{"compound": "CH3NH3AsO2·H2O", "space_group": "P21, monoclinic", "method": "r2SCAN+rVV10 shifted to the HSE06 gap", "refractive index at 589 nm (at 22° from a)": 1.61, "refractive index at 589 nm (at 17° from c)": 1.67, "refractive index at 589 nm (along b)": 1.67}
{"compound": "Pd7MgAs2", "space_group": "I4/mmm, tetragonal", "method": "r2SCAN", "shear modulus [GPa]": 46.4, "Young's modulus [GPa]": 126, "Poisson ratio": 0.36, "density [g/cm³]": 9.49, "hydrostatic bulk modulus [GPa]": 148, "universal anisotropy index": 0.23}
{"compound": "Ag2CdSiTe4", "space_group": "I-42m", "system": "temperature: 300, mass of: Si, mass: 118.7", "method": "Boltzmann equation in r2SCAN+rVV10, with Si's mass set to 118.7", "share of the lattice thermal conductivity that is tunnelling between modes at 300 K by the Boltzmann equation in r2SCAN, with one element's mass changed [%]": 12.37, "share of the heat-carrying phonons' scattering that is by four-phonon collisions at 300 K by the Boltzmann equation in r2SCAN, with one element's mass changed [%]": 29.5, "free path beyond which half of the heat is carried at 300 K by the Boltzmann equation in r2SCAN, with one element's mass changed [nm]": 15.4, "lattice thermal conductivity along a at 300 K by the Boltzmann equation in r2SCAN, with one element's mass changed [W/(m K)]": 0.89, "lattice thermal conductivity along b at 300 K by the Boltzmann equation in r2SCAN, with one element's mass changed [W/(m K)]": 0.89, "lattice thermal conductivity along c at 300 K by the Boltzmann equation in r2SCAN, with one element's mass changed [W/(m K)]": 0.71}
{"compound": "La6GeN4", "space_group": "Cmcm, orthorhombic", "method": "r2SCAN", "electrons per atom (filled shells, Ge 4p)": 2.9, "band centre from the Fermi level (filled shells, Ge 4p) [eV]": -1.55, "electrons per atom (filled shells, N 2p)": 4.0, "band centre from the Fermi level (filled shells, N 2p) [eV]": -2.70}
{"compound": "ZnMg2I6", "space_group": "C2/m, monoclinic", "method": "r2SCAN+D3(BJ)", "lowest optical phonon at the zone centre (negative if imaginary) [cm⁻¹]": 41.95}
{"compound": "Cs3AlF6", "space_group": "I4/m", "method": "PBEsol", "volume [Å³ per atom]": 19.6, "experiment": "Cs3AlF6 (Fm-3m): volume = 20.26 Å³/atom (diffraction)"}
{"compound": "GaSe2", "space_group": "P1, triclinic", "method": "r2SCAN and r2SCAN+rVV10", "static permittivity": 12.5}
{"compound": "Rb4P2Se9", "space_group": "C2/c, monoclinic", "method": "r2SCAN+rVV10", "electron mass (at 2° from [10−1]) [m_e]": 1.3, "electron mass (along b) [m_e]": 1.4, "electron mass (at 24° from the normal to the bc plane) [m_e]": 6.8}
{"compound": "UKO3Br", "space_group": "Cmcm, orthorhombic", "method": "r2SCAN shifted to the HSE06 gap", "refractive index at 589 nm (along a)": 1.86, "refractive index at 589 nm (along b)": 1.87, "refractive index at 589 nm (along c)": 1.97}
{"compound": "Cu2Sc5", "space_group": "I4/mmm, tetragonal", "system": "(107) slab", "method": "r2SCAN", "work function [eV]": 3.68}
{"compound": "C20H14Cl2N2", "space_group": "P-1", "method": "r2SCAN+rVV10", "energy above hull [meV/atom]": 263, "cohesive energy [eV/atom]": 5.25, "density [g/cm³]": 1.47}
{"compound": "SmBiW2O9", "space_group": "Pnma", "system": "on the r2SCAN structure", "method": "G₀W₀@PBE", "remark": "4f levels left out", "calculated least direct gap [eV]": 4.67}
{"compound": "Rh4LaO8", "space_group": "R-3m, rhombohedral", "system": "inner-shell 1s electrons of O atoms, reference: IrO2, in space group 136", "method": "r2SCAN", "binding energy from the Fermi level [eV]": 529.30, "binding energy shift [eV]": -0.70, "initial state part of the shift [eV]": -0.80, "screening part of the shift [eV]": 0.11}
{"compound": "InPtLi2", "space_group": "P4/nmm, tetragonal", "method": "r2SCAN", "net moment [μB per atom]": 0.00}
{"compound": "Ta3Si", "space_group": "Pnma, orthorhombic", "method": "r2SCAN", "states at Fermi level with spin-orbit coupling [per eV per atom]": 0.31, "cohesive energy with spin-orbit coupling [eV/atom]": 7.20}
{"compound": "ZnB3O7H3", "space_group": "P21/c, monoclinic", "method": "r2SCAN", "elastic constant (C44) [GPa]": 41.1, "elastic constant (C55) [GPa]": 35.9, "elastic constant (C66) [GPa]": 36.1, "elastic constant (C15) [GPa]": -21.4, "elastic constant (C25) [GPa]": -10.9, "elastic constant (C35) [GPa]": -23.5}
{"compound": "ZrGe5N8", "space_group": "R-3m, rhombohedral", "method": "PET-MAD-S 1.6+D3(BJ) (machine-learned potential)", "lowest optical phonon at the zone centre (negative if imaginary) [cm⁻¹]": 94.59, "mean lattice thermal conductivity at 300 K [W/(m K)]": 11.24, "lattice thermal conductivity across the c axis at 300 K [W/(m K)]": 9.241, "lattice thermal conductivity along the c axis at 300 K [W/(m K)]": 15.24, "mean lattice thermal conductivity at 300 K with a single isotope of each element [W/(m K)]": 11.66}
{"compound": "magnesium telluromolybdate (MgMoTeO6)", "space_group": "P21212, orthorhombic", "method": "r2SCAN+rVV10", "energy above hull [meV/atom]": 11, "cohesive energy [eV/atom]": 5.10, "density [g/cm³]": 4.91, "formation energy with spin-orbit coupling [eV/atom]": -2.042}
{"compound": "Heusler Co2MnGe", "system": "(111) biaxial strain, ε = -1%", "method": "TM", "density of states within about 0.2 eV of the Fermi level [states/eV per atom]": 0.318, "mean Fermi velocity [10⁵ m/s]": 5.042, "spin polarisation near the Fermi level [%]": 99.24, "largest spin moment on one atom [μB]": 3.002, "experiment": "unstrained Co2MnGe (Fm-3m): ordered moment = 3.61 μB (for Mn, spin moment, neutron scattering)"}
{"compound": "TiSeHI", "space_group": "R3m, rhombohedral", "method": "PET-OMat-S+D3(BJ) (machine-learned potential)", "remark": "without LO-TO splitting", "top optical phonon [cm⁻¹]": 935}
{"compound": "KHC3O2", "space_group": "P21/c, monoclinic", "method": "r2SCAN", "nearest neighbours (H–C) [Å]": 1.09, "nearest neighbours (C–O) [Å]": 1.26, "nearest neighbours (K–O) [Å]": 2.69}
{"compound": "MoW2Te2Se2S2", "space_group": "P3m1, trigonal", "method": "r2SCAN+rVV10", "states at Fermi level with spin-orbit coupling [per eV per atom]": 0.04}
{"compound": "C11H16O2", "space_group": "P21, monoclinic", "method": "r2SCAN+rVV10", "volume [Å³ per atom]": 8.1}
{"compound": "InAsS4", "space_group": "I-4", "system": "interstitial As", "method": "r2SCAN+rVV10 with HSE06 band edges", "remark": "further charges may be stable", "zero phonon line (electron capture at charge +1) [eV]": 1.62, "classical barrier to nonradiative capture (electron capture at charge +1) [eV]": 0.03}
{"compound": "Ag2GeTeO6", "space_group": "R3, rhombohedral", "method": "r2SCAN + SOC", "remark": "The undoped crystal's own electrons and holes change the coefficient by 10 μV/K or more up to 10¹⁸ per cm³ at 600 K and up to 10¹⁹ at 900 K, and the second set's often at heavier doping and lower temperature too. Those values, of which some even have their sign reversed, hang on the gap, and on giving electrons and holes the same relaxation time. r2SCAN usually makes a gap too narrow. HSE06 gives these bands a gap of 1.97 eV", "undoped Seebeck coefficient with scattering by density of states (600 K) [μV/K]": -616, "undoped Seebeck coefficient with scattering by density of states (900 K) [μV/K]": -395}
{"compound": "amorphous boron-carbon-nitrogen (66 at.% B, 8 at.% C and 26 at.% N, 3.087 g/cc)", "method": "r2SCAN+rVV10", "remark": "a learned potential made the glass; the glass is under strong stress; this method failed its lab check; its conductivities tend to be low", "Allen-Feldman thermal conductivity at 300 K [W/(m K)]": 2.23, "thermal diffusivity at 300 K [mm²/s]": 0.844}
{"compound": "Cd2CuTl3F9", "space_group": "C2/m, monoclinic", "method": "HSE06", "sizes of the largest moments within atomic spheres (Cu) [μB]": 0.83}
{"compound": "AcLa3H8", "space_group": "Pm-3m, cubic", "method": "r2SCAN", "colour CIELAB (L*)": 65, "colour CIELAB (a*)": -2, "colour CIELAB (b*)": 32, "colour CIELAB (C*)": 32}
{"compound": "Cu2SiSe3", "space_group": "P21/c, monoclinic", "system": "(001) biaxial strain, ε = -0.75%", "method": "PBEsol", "calculated band gap [eV]": 0.70}
{"compound": "PaNa3I2Cl6", "space_group": "C2/m, monoclinic", "method": "r2SCAN shifted to the HSE06 gap + SOC", "calculated onset above band gap [eV]": 0.10, "onset of direct absorption at 10 per μm [eV]": 3.07, "direct absorption at 589 nm [per μm]": 0.31, "efficiency of an ideal solar cell 0.5 μm thick by direct absorption [%]": 19.9}
{"compound": "SrPt5Ga2", "space_group": "Immm", "method": "r2SCAN", "calculated band gap with spin-orbit coupling [eV]": 0.00}
{"compound": "Ag2Al2STeSe2", "space_group": "C2", "method": "PBEsol", "lowest optical phonon at the zone centre (negative if imaginary) [cm⁻¹]": 27.16}